Q: What does PET-OMat-S (machine-learned potential) give for cristobalite-type boron arsenate (at a pressure of 2.5 GPa)?
A: The volume per atom is 11.5 A^3/atom.
In experiments on BAsO4 (I-4) at ambient pressure, the volume is 11.26 Å³/atom (diffraction).

Q: What does r2SCAN meta-GGA give for Ge2 Li4 Pt1 Zn1 (space group No. 160)?
A: The volume per atom is 13.9 A^3/atom.

Q: What does r2SCAN meta-GGA give for tetragonal cesium hydrogen difluoride?
A: The total magnetic moment per atom is 0.00 μB per atom.

Q: What does DFT (PBE) give for β-SrBr2 (space group Fm-3m)?
A: The static dielectric constant ε0 is 9.3.